First-principles data

Q: What does r2SCAN shifted to the HSE06 gap give for SnScCuTe2Se (Cmcm)?
A: The n (E ∥ a, λ = 589 nm) is 5.68, the refractive index for 589 nm light polarised parallel to the b-axis is 5.51 and the RI at 589 nm (along c) is 6.13.

Task: estimate the DFT (PBEsol) result for Bi2Au2K3Cs (Pm).
Answer: incompressibility 16 GPa

Task: estimate the HSE06 hybrid DFT result for BaMgPH (P4/nmm).
Answer: E_f -0.91 eV per atom

Task: estimate the r2SCAN+U result for V4O7F5 (P1).
Answer: mean Bader atomic volume of vanadium 6.6 Å3, mean Bader atomic volume of oxygen 14.2 Å3 and mean Bader atomic volume of fluorine 13.5 Å3

Q: What does r2SCAN+SOC give for Pt2GeSn (Fdd2) (remark: doubtful: it includes the strain energy of another functional's geometry)?
A: The E_f is -0.47 eV per atom.

Q: What does DFT-LDA give for Pd3TaTi2Ge3 (Amm2)?
A: The density of electronic states g(E) within roughly 0.2 eV on either side of the Fermi level is 0.494 states/eV per atom.

Q: What does r2SCAN+D3 give for NaInTe2 (I4/mcm)?
A: The E_f is -0.74 eV per atom.

Q: What does HSE06 hybrid DFT give for Al2CrTa3C2 (P3m1) (+3% biaxial strain in the (0001) plane)?
A: The density of electronic states g(E) within roughly 0.2 eV on either side of the Fermi level is 0.279 states/eV per atom, the strain energy Es is 25.75 meV per atom and the direction-averaged in-plane stress σip (positive for tension) is 8.707 GPa.

Q: What does r2SCAN shifted to the HSE06 gap+SOC give for LaSAt (R-3m)?
A: The static index of refraction (electronic only) is 2.33, the optical dielectric constant is 5.42, the n at 589 nm is 2.48, the long-wavelength birefringence is 0.034, the 589 nm birefringence is 0.048 and the Vd is 11.

Task: estimate the HSE06 hybrid DFT result for Sc2V4O9 (P-3c1).
Answer: maximum on-site magnetic moment 1.50 μ_B, magnetisation μ0M 0.00 T and magnetic energy difference ΔE = E_other − EFM (lowest-energy other order) -7 meV per magnetic atom

Q: What does r2SCAN+U+rVV10 give for MnCs3Br7 (P4/mbm)?
A: The EFG Vzz (Mn) is -1.44 ×10²¹ V/m², the EFG asymmetry parameter η at the Mn site is 0.13, the Mn NQCC (absolute value) is 11.5 MHz and the highest Mn NQR frequency is 3.45 MHz.

Q: What does r2SCAN meta-GGA give for Al2SiO5 (Pnnm)?
A: The linear strain along a (%) per 1% increase in volume is 0.47, the percent change in lattice parameter b per 1% change in volume is 0.32 and the per cent change in c-axis length for a unit-cell volume change of 1 per cent is 0.21.

Task: estimate the r2SCAN meta-GGA result for AlB2-type calcium disilicide (P6/mmm).
Answer: density of electronic states g(E) within roughly 0.2 eV on either side of the Fermi level 0.499 states/eV per atom and mean magnitude of the group velocity on the Fermi surface 7.094 10⁵ m/s

Q: What does r2SCAN meta-GGA give for Ni3TaMg2Sb3 (Cc)?
A: The incompressibility is 112 GPa.

Task: estimate the r2SCAN meta-GGA result for Ti2AgS4 (Fd-3m).
Answer: total magnetic moment per atom 0.13 μ_B/atom

Task: estimate the r2SCAN+U result for KNa2TiF6 (P1).
Answer: magnetisation μ0M 0.079 T

Q: What does HSE06 hybrid DFT give for RbBCl4 (P-421c)?
A: The calculated smallest direct band-gap energy Eg,dir is 7.06 eV and the calculated energy gap including spin-orbit interaction is 7.05 eV.

Q: What does rev-vdW-DF2 give for Ga2Au2SSe3 (C2) (remark: doubtful: this method may have relaxed the cell to another structure than the given one)?
A: The volume is 23.6 Å^3/atom.

Task: estimate the WC result for rubidium azide (RbN3) (R-3m).
Answer: calculated direct band gap 4.405 eV

Q: What does r2SCAN with HSE06 band edges give for Ti(Al) in spodumene (AlLiSi2O6)?
A: The spectral width of the emission at T = 300 K (h⁺ capture, initial q = 0) is 0.82 eV.

Q: What does revTPSS give for SnIrMgLi (F-43m)?
A: The density of electronic states g(E) within roughly 0.2 eV on either side of the Fermi level is 0.407 states/eV per atom and the mean magnitude of the group velocity on the Fermi surface is 7.768 10⁵ m/s.

Task: estimate the DFT-LDA result for ZrCs2Br3Cl3 (P1).
Answer: calculated E_gap 2.73 eV

Task: estimate the HSE06 hybrid DFT result for Pb on Hf's site in amorphous La2Hf2O7 (mean over sites) (remark: this method missed its lab check; a learned potential made the glass; only 2 of 6 sites gave a value).
Answer: vertical (Franck–Condon) +1 → 0 transition level above the VBM 2.25 eV and vertical trap depth below the conduction band edge for q = +1 → 0 3.03 eV

Q: What does r2SCAN with HSE06 band edges give for Fe(As) in sinnerite (Cu6As4S9) (site 1a at 0.87 0.29 0.37, in the growth that favours it most) (remark: further charges may be stable)?
A: The defect formation enthalpy with the Fermi energy at midgap is 0.92 eV.

Task: estimate the HSE06 hybrid DFT result for S on C's site next to S on C's site in C (Fd-3m) (remark: S_C–S_C(+3) may not be converged).
Answer: magnetic moment (q = +3) 1 μ_B

Task: estimate the r2SCAN+U result for Sn2Cr7Ga2Zn2Ba2O22 (P-3m1).
Answer: average vibrational frequency of the barium atoms 93 cm⁻¹, average vibrational frequency of the zinc atoms 189 cm⁻¹, average vibrational frequency of the gallium atoms 255 cm⁻¹, average vibrational frequency of the chromium atoms 331 cm⁻¹, average vibrational frequency of the tin atoms 206 cm⁻¹ and average vibrational frequency of the oxygen atoms 461 cm⁻¹

Task: estimate the r2SCAN meta-GGA result for InBa3 (P63/mmc).
Answer: ωp 1.74 eV, vF,rms 3.67 ×10⁵ m/s, product of resistivity and mean free path 63.0 ×10⁻¹⁶ Ω m², minimum plasma frequency 1.38 eV, maximum plasma energy ħω_p 2.30 eV and best-axis ρλ 38.8 ×10⁻¹⁶ Ω m²

Task: estimate the DFT (PBEsol) result for SnVO2 (R-3m).
Answer: density of electronic states g(E) within roughly 0.2 eV on either side of the Fermi level 0.985 states/eV per atom, mean magnitude of the group velocity on the Fermi surface 2.016 10⁵ m/s, DOS spin polarization near EF 89.34 % and maximum atom-resolved spin moment 1.708 μ_B

Task: estimate the r2SCAN meta-GGA result for aluminium orthovanadate (AlVO4) (P-1) (at 300 K).
Answer: median heat-carrier MFP 70 nm, thermal-conductivity-weighted median phonon group velocity 3.9 km s⁻¹ and median τ of heat-carrying phonons 16 ps

Task: estimate the r2SCAN+U result for perovskite potassium trifluoronickelate (Pm-3m).
Answer: average spin moment per Ni atom including induced moments 2 μ_B

Task: estimate the r2SCAN+U result for PuLaKBr6 (P-31c).
Answer: magnetisation μ0M 0.19 T

Q: What does vdW-DF-cx give for L12 Pt3Cr?
A: The density of electronic states g(E) within roughly 0.2 eV on either side of the Fermi level is 1.193 states/eV per atom, the mean magnitude of the group velocity on the Fermi surface is 3.267 10⁵ m/s, the DOS spin polarization near EF is 56.16 % and the maximum atom-resolved spin moment is 2.622 μ_B.
Measurements on it find an ordered moment of 2.88 μB (for Cr, polarized neutron diffraction).